Calculated properties

r2SCAN run on AlB₃EuO₇ (Cmme) finished: n(B 2p) per atom summed over filled states = 0.9, band center ε_2p − E_VBM of occupied B states = -10.06 eV, n(O 2p) per atom summed over filled states = 4.4, band center ε_2p − E_VBM of occupied O states = -7.85 eV
r2SCAN+rVV10 run on UHI2 (R3m) finished: U–H nearest-neighbor distance = 2.37 Å, U–I nearest-neighbor distance = 3.21 Å
r2SCAN run on disodium chromate (Na₂CrO₄) (Cmcm), (001) facet, a half-occupied layer of Na termination above O, from the bulk band edges finished: surface ionisation energy = 6.42 eV
r2SCAN run on Cu₃Se₂Tl (C2/m) finished: E_hull = 20 meV per atom, cohesive energy per atom = 3.38 eV atom⁻¹, volumetric mass density = 7.78 g/cm^3, formation energy with SOC = -0.221 eV atom⁻¹
r2SCAN with HSE06 band edges run on Al₁₄Ca₁₁O₃₂ (C2), N at the O position, site 4c at 0.15 0.55 0.44 finished: zero-phonon line for hole capture in charge state -1 = 2.46 eV, reorganisation energy λ for hole capture by a centre of charge -1 = 1.14 eV, mean phonon energy of the q → q + 1 hole-capture transition with q = -1 = 68 meV, lower bound on the electron–phonon coupling strength (Huang–Rhys S) for hole capture at defect charge -1 = 16.8, classical activation energy for non-radiative capture of a hole by the defect with charge -1 = 0.38 eV, emission peak energy for radiative hole capture in charge state -1 = 1.31 eV
LDA run on O₆ScY₃ (R3̄), In at the Y position, 1 in 12 finished: theoretical widest gap in the density of states around EF = 3.811 eV, theoretical HOMO-LUMO energy gap ΔEHL = 3.811 eV
SCAN run on beta-CuPd, -1.5% biaxial strain in the (111) plane, other dimensions held finished: N(E) within ~0.2 eV of EF = 0.863 states/eV per atom, Fermi-surface average of vF = 3.394 10⁵ m/s, elastic strain energy = 11.38 meV per atom, average in-plane stress (σxx + σyy)/2 (tensile > 0) = -8.128 GPa
r2SCAN+U run on MoO₁₂P₄ (P1̄) finished: mean Bader atomic volume of molybdenum = 10.5 Å3, mean Bader atomic volume of phosphorus = 2.9 Å3, mean Bader atomic volume of oxygen = 16.1 Å3
r2SCAN shifted to the HSE06 gap run on CrF₈K₂ (C2/m) finished: refractive index nb at 589 nm = 1.55
r2SCAN+rVV10 run on C14H26N2O12Zn (P-1) finished: ΔHf = -0.63 eV atom⁻¹
r2SCAN+rVV10 with HSE06 band edges run on chalcopyrite silver indium diselenide, H interstitial defect finished: (+1/0) charge transition level above the VBM = 0.92 eV, donor ionization energy (+1/0) = 0.01 eV
PBEsol run on reidite-type hafnium orthosilicate, +2.4% biaxial strain in the (110) plane, other dimensions held finished: lowest q = 0 optical phonon frequency ν_opt (minus sign if imaginary) = 129.9 cm^-1, average high-frequency dielectric constant = 4.398, static refractive index n(0) averaged over directions = 2.097; vs experimental value: unstrained HfSiO4 (phase not stated): electronic permittivity = 3.8
r2SCAN run on CHfSeZr (P3̄m1) finished: bulk elastic modulus = 163 GPa
r2SCAN run on Ni₂Sc₃Zn (Fd3̄m) finished: bulk elastic modulus = 102 GPa
r2SCAN+rVV10 run on Rb2SeS3 (C2/c) finished: electron effective mass = 1.00 m_e
r2SCAN run on Hf₂IrPd (C2/m) finished: bare intraband plasma frequency ħω_p = 3.58 eV, minimum principal-axis bare plasma energy ħω_p,min = 3.24 eV, energy of the lowest plasmon mode = 13.25 eV, total solar absorptance of an opaque surface = 45 %, luminous transmittance of a 10 nm thick film = 26 %, hyperbolic spectral bandwidth Δ(ħω) = 0.00 eV
r2SCAN+rVV10 run on non-crystalline Hf₁₇.₇Ti₈.₃Si₇.₃O₆₆.₇ (remark: a learned potential made the glass) finished: amorphous limit of thermal conductivity (Cahill–Pohl) at room temperature = 0.98 W/mK, κ_min (Cahill-Pohl, high-T limit) = 1.1 W/mK, longitudinal sound velocity = 5.04 km s⁻¹, vT = 2.74 km s⁻¹
r2SCAN run on I₆O₁₈Rb₂Ti (R3̄) finished: ε∞ = 4.08, lattice contribution to the permittivity ε_latt = 13.7, refractive index = 2.02, refractive index anisotropy (Δn) = 0.031, reflectivity below the band gap = 0.114, αe = 52.8 Å³ per formula unit
r2SCAN+D3(BJ) run on germanium(IV) iodide (GeI₄) (C2/c) finished: average volume per atom = 43.1 A^3/atom; vs experimental value: GeI4 (Pa-3): volume = 42.02 Å³/atom (diffraction)
r2SCAN run on Sc₃SnZr (P2₁/m) finished: average volume per atom = 22.9 A^3/atom
r2SCAN run on Cs₃Ge₉Li (P4) finished: net magnetic moment μ = 0.00 μ_B/atom
HSE06 run on Bi₃SbTe₆ (P2₁/m), (001) facet, Te termination above Bi and Te, from the bulk band edges finished: surface EA = 4.10 eV
r2SCAN run on LaSc₃Se₆ (P2₁/m) finished: ΔHf = -2.04 eV atom⁻¹
r2SCAN+rVV10 run on Br₆NaRe (C2/m) finished: ΔHf = -0.67 eV atom⁻¹
HSE06 run on Na2ReCl6 (R-3) finished: theoretical energy gap = 3.01 eV
PBEsol run on LiIn3As2S2 (P-4m2) finished: bulk elastic modulus = 46 GPa
r2SCAN run on largely disordered MoTl/ZrO₂, interfacial oxygen 4.5 nm⁻² (remark: a learned potential made the glass) finished: work function of the metal surface exposed by separating the interface = 4.486 eV
r2SCAN + SOC run on AuCa₂LiN₂ (P4₂/mnm) finished: spin splitting of the valence band = 0.00 meV, valence-band spin-splitting constant = 0.00 eV Å, magnitude of the conduction-band spin splitting = 0.00 meV, spin-splitting parameter α of the conduction band = 0.00 eV Å
GW (G0W0@r2SCAN) run on AcS₂ (P1̄), start: r²SCAN finished: theoretical energy gap = 1.77 eV
r2SCAN run on Ir₂La₃Mg₃Pd (P6̄2m) finished: Mg–Pd nearest-neighbor distance = 2.74 Å, Mg–Ir nearest-neighbor distance = 2.96 Å, La–Ir nearest-neighbor distance = 3.07 Å
SevenNet-0 (machine-learned potential) run on Al₃Bi₇In₂Tl₂ (R3m) finished: bulk elastic modulus = 31 GPa
r2SCAN0 run on Ba₂CuF₆ (Cmce), neutral vacancy on the F sublattice (5-fold site), 36-atom cell finished: total spin moment ms of the cell = 3 μ_B, highest spin moment of any atom = 0.850 μ_B